With PET-MAD-S 1.6 (machine-learned potential), we obtain for calcium magnesium rhodium nitride (CaMg3Rh4N4) in I-42m, no. 121 a volume of 13.8 Å³ per atom.
With DFT (r2SCAN), we obtain for calcite-type NaNO3 (remark: without LO-TO splitting) a highest zone-center phonon of 1410 cm⁻¹. Experimentally, NaNO3 (R-3c) has a highest zone-centre phonon of 1384 cm⁻¹ (powder, film, micro-Raman).
With DFT (r2SCAN), we obtain for Au6InAl in P4/mmm (on the lattice of Pt6InAl) a lowest optical phonon at the zone centre (negative if imaginary) of 64.47 cm⁻¹.
With r2SCAN+D3(BJ)-ATM, we obtain for Al4BAs3Sb2 in R3m, no. 160 a formation energy of -0.13 eV per atom.
With hybrid DFT (HSE06), we obtain for α-LiAlH4 a calculated band gap of 5.73 eV.
Calculations on CuCr(PO4)2 in P21/m with r2SCAN+U yield an energy above hull of 53 meV/atom and a density of 3.99 g/cm³.
With HSE06 with spin–orbit coupling, we obtain for InAsSe3 in C2/m, no. 12 a undoped carriers of each sign (600 K) of 2.3e+16 per cm³ and a undoped carriers of each sign (900 K) of 6.3e+17 per cm³.
Calculations on calcium yttrium selenide (CaY2Se4) in Imma, no. 74 with r2SCAN+rVV10 yield an energy above hull of 18 meV/atom, a cohesive energy of 5.32 eV/atom and a density of 4.54 g/cm³. As measured, CaY2Se4 (Yb3Se4 type) has a density of 4.47 g/cm³ (X-ray).
With hybrid DFT (HSE06), we obtain for wolframite-type GaTaO4 (-1% biaxial strain in the (010) plane) a lattice constant a of 4.550 Å, a lattice constant b of 5.626 Å, a lattice constant c of 4.914 Å, a density of 8.309 g/cm³, a mean distance to the nearest neighbour of 1.920 Å and a shortest distance from O to its first shell of neighbours of 1.892 Å. Experiment gives GaTaO4 (P2/c) a = 4.594, b = 5.572, c = 4.968 Å (powder XRD, on the paper's own axes).
Calculations on gamma-FeSi2 with DFT (r2SCAN) yield a colour CIELAB (L*) of 79, a colour CIELAB (a*) of 4, a colour CIELAB (b*) of 35 and a colour CIELAB (C*) of 35.
Calculations on rubidium praseodymium sulfide (RbPrS2) in R-3m, no. 166 with r2SCAN+rVV10 yield a mean on site force constant (Rb) of 37 N/m, a mean on site force constant (Pr) of 126 N/m and a mean on site force constant (S) of 84 N/m.
With DFT (r2SCAN), we obtain for the Sc-Mg-In compound Sc5MgIn3 in P63/mcm, no. 193 a volume of 22.8 Å³ per atom.
With r2SCAN shifted to the HSE06 gap with spin–orbit coupling, we obtain for LiH2SeI in Pmma, no. 51 an onset of direct absorption at 1 per μm of 4.41 eV, a calculated onset above band gap of 0.32 eV, an onset of direct absorption at 10 per μm of 4.70 eV, a direct absorption at 589 nm of 0.00 per μm and an efficiency of an ideal solar cell 0.5 μm thick by direct absorption of 0.0 %.
Calculations on Nb2GaC MAX phase in P63/mmc, no. 194 with DFT (r2SCAN) yield a mean Bader basin volume (Nb) of 13.7 Å³, a mean Bader basin volume (Ga) of 19.3 Å³ and a mean Bader basin volume (C) of 11.1 Å³.
Calculations on scandium niobium nitride (Sc5NbN6) in C2/m, no. 12 with hybrid DFT (HSE06) yield a calculated band gap of 0.00 eV.
Calculations on zinc vanadium oxide (ZnV2O4) in I41/a, no. 88 with r2SCAN+U yield a highest mode slope of 5.0 cm-1/GPa, a highest mode Gruneisen parameter of 1.40, a least Gruneisen parameter of modes from 50 cm-1 of -0.2 and a bulk modulus of 188 GPa.
With r2SCAN with HSE06 band edges, we obtain for Cl on O's site in NaPO3 in P-1 (site 2i at 0.13 0.73 0.51) an emission width at 300 K (hole capture at charge -1) of 0.88 eV.
Calculations on Eu2GeS4 in P21 with DFT (r2SCAN) yield an electron effective mass of 0.83 electron masses.
With DFT (r2SCAN), we obtain for a (10-11)-oriented hexagonal ZrP surface in P63/mmc, no. 194 a surface energy of 1.59 J/m².
With DFT (r2SCAN), we obtain for the Nb-Fe compound Nb3Fe2 in P4/mmm, no. 123 a resistivity times mean free path along worst axis of 18.5 ×10⁻¹⁶ Ω m² and a spin polarisation of current of -4 %.
With hybrid DFT (HSE06), we obtain for Ga2Al2As3Sb in P3m1, no. 156 a volume of 24.4 Å³ per atom.
With r2SCAN+rVV10, we obtain for C12H10Br2N2Zn in P-1 a bulk over shear modulus of 2.62, a longitudinal sound speed of 2.92 km/s, a transverse sound speed of 1.47 km/s, a mean sound speed of 1.65 km/s, a Debye temperature of 216 K and a minimum lattice thermal conductivity of 0.63 W/(m K).
With DFT (r2SCAN), we obtain for Li2HgP4O12 in P21/c, no. 14 a calculated band gap of 4.02 eV.
Calculations on La2NSe in R3m, no. 160 with DFT (r2SCAN) yield a colour CIELAB (L*) of 53, a colour CIELAB (a*) of 2, a colour CIELAB (b*) of -5 and a colour CIELAB (C*) of 6.
With r2SCAN+rVV10, we obtain for barium calcium telluride (BaCa2Te3) in P-3m1, no. 164 (at 600 K) a cubic forces at classical thermal displacements percent of harmonic of 29, a four phonon percent of heat carrying phonons scattering of 17 and a tunnelling percent of conductivity of 7.
Calculations on a Zn antisite on the Ag site in silver zinc gallium selenide (AgZn2GaSe4) in I-42m, no. 121 with hybrid DFT (HSE06) yield a transition level above valence band (+1/0) of 1.82 eV and a transition level below conduction band (+1/0) of 0.02 eV.
Calculations on a-In0.38Zn0.34Hf0.28O1.47 with r2SCAN+rVV10 (remark: a learned potential made the glass) yield a mean Born charge (Hf) of 4.87 e, a mean Born charge (In) of 3.31 e, a mean Born charge (O) of -2.29 e and a mean Born charge (Zn) of 2.17 e.
With r2SCAN0, we obtain for ZnSeSC2O6F6 in R3, no. 146 a calculated band gap of 7.17 eV.
With DFT (PBEsol), we obtain for Ag3AuIn8 in Ibam a formation energy of -0.09 eV per atom.
Calculations on rubidium gold indium bromide (Rb2AuInBr6) in P1, no. 1 with r2SCAN+rVV10 yield a field gradient Vzz (In) of 7.22 ×10²¹ V/m², a field gradient's asymmetry (In) of 0.69, a quadrupole coupling size (In) of 135 MHz and a highest NQR line (In) of 21.6 MHz.
With hybrid DFT (HSE06), we obtain for Li3CrH2O2 in Cmmm, no. 65 a calculated least direct gap of 4.41 eV.
With r2SCAN with spin–orbit coupling, we obtain for electrons in Ba2La2ZnW2O12 in R-3 (remark: The electrons are so heavy that they may hop rather than move in bands, which the calculation assumes) a Seebeck coefficient at 900 K (doping 1e+18 per cm³) of -821 μV/K, a Seebeck coefficient at 900 K (doping 1e+19 per cm³) of -622 μV/K, a Seebeck coefficient at 900 K (doping 1e+20 per cm³) of -424 μV/K and a Seebeck coefficient at 900 K (doping 1e+21 per cm³) of -224 μV/K.